Simulation summary

HoSc2Fe9 in R-3m by r2SCAN → cell volume per atom 14.6 Å3/atom
hexagonal close-packed osmium by r2SCAN, at 300 K with vibrations → cell volume per atom 14.1 Å3/atom; vs observed: volume 13.98 Å³/atom (diffraction)
BaLa17Sc6O36 in P1 by r2SCAN → cell volume per atom 16.6 Å3/atom
Ru5Si3 in Pbam by PBEsol → cell volume per atom 12.8 Å3/atom